Experimental results

As measured, PdS (tetragonal, P42/m, 16 atoms per cell) is found to have a volume of the unit cell of 274.1 Å³.

As measured, C13H8Cl2O (C2/c, 96 atoms per cell, 164 K, diffraction) is found to have a volume of the unit cell of 1092 Å³.

NdSeClO3 (Pnma, Z = 8, single crystal, single-crystal diffraction) was studied experimentally, and its volume of the unit cell equals 809.9 Å³.

CeCu2Si2 (ThCr2Si2 type, I4/mmm, Z = 2) was studied experimentally, and its volume of the unit cell equals 167.1 Å³.

As measured, RhSi (FeSi type, P213, 8 atoms per cell) is found to have a volume of the unit cell of 102.1 Å³.

As measured, Hg2Cl2 (I4/mmm, 8 atoms per cell, 367 K, X-ray powder diffraction) is found to have a volume of the unit cell of 220.3 Å³.

NaBrO3 (P213, 20 atoms per cell, diffraction) was studied experimentally, and its volume of the unit cell equals 302.1 Å³.

As measured, ZrRu (Pm-3m, 2 atoms per cell, diffraction) is found to have a volume of the unit cell of 34.42 Å³.

As measured, NdP2H9O10 (Pnna, Z = 4, diffraction) is found to have a volume of the unit cell of 932.3 Å³.

As measured, PrRh3B2 (hexagonal CeCo3B2-type, P6/mmm, Z = 1, single crystal, 293 K, single-crystal XRD) is found to have a volume of the unit cell of 80.47 Å³.

PbTiO3 (tetragonal, P4mm, 5 atoms per cell) was studied experimentally, and its volume of the unit cell equals 63.27 Å³.

As measured, C14H14B2N2O12Pt (P-1, 45 atoms per cell, 173 K, diffraction) is found to have a volume of the unit cell of 451.4 Å³.

As measured, Hf (α, P63/mmc, 2 atoms per cell) is found to have a volume of the unit cell of 44.65 Å³.

HfCuHg2 (F-43m, Z = 4, diffraction) was studied experimentally, and its volume of the unit cell equals 338.6 Å³.

As measured, MoF3 (R-3c, hexagonal axes, Z = 6) is found to have a volume of the unit cell of 338.9 Å³.

P (Cmce, 8 atoms per cell, diffraction) was studied experimentally, and its volume of the unit cell equals 152.2 Å³.

As measured, CsCl (CsCl type, Pm-3m, Z = 1) is found to have a volume of the unit cell of 69.68 Å³.

As measured, ZnCO3 (G0_1 type, R-3c, hexagonal axes, Z = 6) is found to have a volume of the unit cell of 279.3 Å³.

CoSn2 (CuAl2 type, I4/mcm, Z = 4, X-ray diffraction) was studied experimentally, and its volume of the unit cell equals 220.5 Å³.

PrCd3 (BiF3 (D0_3) type, Fm-3m, 16 atoms per cell, structure type presumed) was studied experimentally, and its volume of the unit cell equals 373.2 Å³.

As measured, CdPr (CsCl type, Pm-3m, 2 atoms per cell, 298 K) is found to have a volume of the unit cell of 56.14 Å³.

EuSi2Au2 (I4/mmm, 10 atoms per cell, diffraction) was studied experimentally, and its volume of the unit cell equals 192.6 Å³.

As measured, Ge (cubic, Fd-3m, 8 atoms per cell) is found to have a volume of the unit cell of 180 Å³.

As measured, LiMnSe2 (P3m1, Z = 1, single crystal, single-crystal X-ray diffraction) is found to have a volume of the unit cell of 100.7 Å³.

Tl2Ba2Ca2Cu3O10 (tetragonal, 2223, I4/mmm, 38 atoms per cell) was studied experimentally, and its volume of the unit cell equals 531.8 Å³.

LiReO4 (P-1, Z = 6, diffraction) was studied experimentally, and its volume of the unit cell equals 520.9 Å³.

CsInTe3O8 (P-1, Z = 2, 298 K, diffraction) was studied experimentally, and its volume of the unit cell equals 466.6 Å³.

CoAs2 (P21/c, Z = 4, diffraction) was studied experimentally, and its volume of the unit cell equals 185.1 Å³.

Tm2Ge2O7 (P41212, 44 atoms per cell) was studied experimentally, and its volume of the unit cell equals 562.4 Å³.

RuIn3 (P42/mnm, 16 atoms per cell, diffraction) was studied experimentally, and its volume of the unit cell equals 355.4 Å³.

FeH12C4NCl4 (Pbcm, 88 atoms per cell, 250 K, diffraction) was studied experimentally, and its volume of the unit cell equals 1179 Å³.

As measured, Gd2BO3F3 (P21/c, 72 atoms per cell, diffraction) is found to have a volume of the unit cell of 855.8 Å³.